[r²SCAN] monoclinic MgV₂Pd₈ (C2/m): largest sphere-integrated spin magnetic moment = 1.65 Bohr magnetons
[r2SCAN+U] tetragonal MnGeO₄ (I4₁md): largest sphere-integrated spin magnetic moment = 2.58 Bohr magnetons, energy difference E_non-AM − E_AM between the most stable non-altermagnetic and altermagnetic orders = -2.6 meV per magnetic atom
[r2SCAN+U] monoclinic Bi₂ScCrO₆ (P2₁/c): largest sphere-integrated spin magnetic moment = 2.44 Bohr magnetons, average spin splitting within 1 eV below the valence band maximum = 0.042 eV, average spin splitting in the lowest 1 eV of unoccupied states = 0.038 eV, energy difference E_non-AM − E_AM between the most stable non-altermagnetic and altermagnetic orders = 0.4 meV per magnetic atom
[r2SCAN+U] triclinic Cu₂NiMn₃(PO₄)₆ (P1): largest sphere-integrated spin magnetic moment = 2.57 Bohr magnetons
[r²SCAN] monoclinic HfTi₂Fe₄As₄ (Pm): largest sphere-integrated spin magnetic moment = 2.60 Bohr magnetons
[r²SCAN] tetragonal ScCo₅Al₄ (P4/mmm): largest sphere-integrated spin magnetic moment = 0.80 Bohr magnetons
[r2SCAN+U] cubic KPuO₃ (Pm3̄m): largest sphere-integrated spin magnetic moment = 2.78 Bohr magnetons
[r2SCAN+U] tetragonal perovskite KMnF₃ (I4/mcm): largest sphere-integrated spin magnetic moment = 4.24 Bohr magnetons, average spin splitting within 1 eV below the valence band maximum = 0.001 eV, average spin splitting in the lowest 1 eV of unoccupied states = 0.002 eV, energy difference E_non-AM − E_AM between the most stable non-altermagnetic and altermagnetic orders = 4.8 meV per magnetic atom [expt.: KMnF3 (Pnma): ordered moment 4.8 μB (for Mn, give or take 0.2, at 10 K, by neutron diffraction, on a powder)]